lithium niobite (NbLiO2) by r2SCAN meta-GGA -> mean mass of the heavier carrier 2.71 mₑ
Mn2CrCl6 [Pnnm] by r2SCAN+U -> largest altermagnetic splitting 0.29 eV, mean altermagnetic splitting 0.110 eV
half-Heusler NiTiSi, compare: structure by RPBE -> volume in RPBE 14.77 Å³ per atom, formation energy in RPBE -0.736 eV per atom [measured: NiTiSi (Pnma): volume = 13.19 Å³/atom (diffraction)]
RhTa3B4 [Pmmm, No. 47], treated as non-magnetic by DFT (PBE) -> density 13.06 g/cm³, cohesive energy 7.59 eV/atom, states at Fermi level 0.55 per eV per atom
Ru2P [Fm-3m] by PET-OMAD-S (machine-learned potential) -> energy of formation -0.37 eV per atom
Na2TaNbS4 [Pmma] by r2SCAN meta-GGA -> share of the lattice thermal conductivity that is tunnelling between modes at 300 K by the Boltzmann equation in r2SCAN 1 %, ratio of the lattice thermal conductivity in r2SCAN at 300 K in the best direction to that in the worst 5.0, lattice thermal conductivity in r2SCAN at 300 K in the worst direction 3.92 W/(m K), mean width of the phonons, as a share of their frequency, in r2SCAN at 300 K 0.8 %, lattice thermal conductivity in its best direction at 300 K by the Boltzmann equation in r2SCAN 19.64 W/(m K), free path beyond which half of the heat is carried at 300 K by the Boltzmann equation in r2SCAN 61.0 nm
Ac2O2Te [I4/mmm, No. 139] by r2SCAN+rVV10, averaged at 300 K -> mean hole mass 0.61 mₑ
3C-SiC, uniaxial strain ∥ [001]: -3% by DFT (PBEsol) -> lowest optical phonon at the zone centre (negative if imaginary) 792.5 cm⁻¹
InMg3 [R-3m, No. 166] by r2SCAN meta-GGA -> theoretical band gap 0.00 eV [measured: InMg3 (AuCu3 type, Pm-3m): band gap = 0 eV (a metal, no gap)]
Ni4MnSc [F-43m, No. 216] by r2SCAN meta-GGA -> density 7.30 g/cm³, energy above competing phases -14 meV/atom, cohesive energy 4.68 eV/atom, states at Fermi level 0.84 per eV per atom
KLi2BN2 [I4/mmm] by r2SCAN meta-GGA (remark: without LO-TO splitting) -> top optical phonon 1702 cm⁻¹
VNbO5 [Cm, No. 8], neutral O vacancy (Vac(O)) (next to 1 Nb and 2 V), 28-atom supercell, elemental reference states by r2SCAN meta-GGA -> defect formation energy 2.36 eV
NiKCl3 [P6_3/mmc, No. 194] by r2SCAN+U+rVV10 -> largest atomic moment 1.66 μB, magnetisation 0.00 T, lead of parallel spins over the best other order -9 meV per magnetic atom
MoMn2Cl7 [C2, No. 5] by r2SCAN+rVV10 -> largest atomic moment 4.41 μB, magnetisation 0.36 T, lead of parallel spins over the best other order -41 meV per magnetic atom
B8PN7 [P3m1, No. 156] by PET-OMAD-S (machine-learned potential) -> energy of mixing from BN and BP in the P63mc structure 297.9 meV/atom
Sn3B2O6 [R-3c, No. 167] by r2SCAN+rVV10 -> density 4.96 g/cm³, energy above competing phases 201 meV/atom, cohesive energy 5.43 eV/atom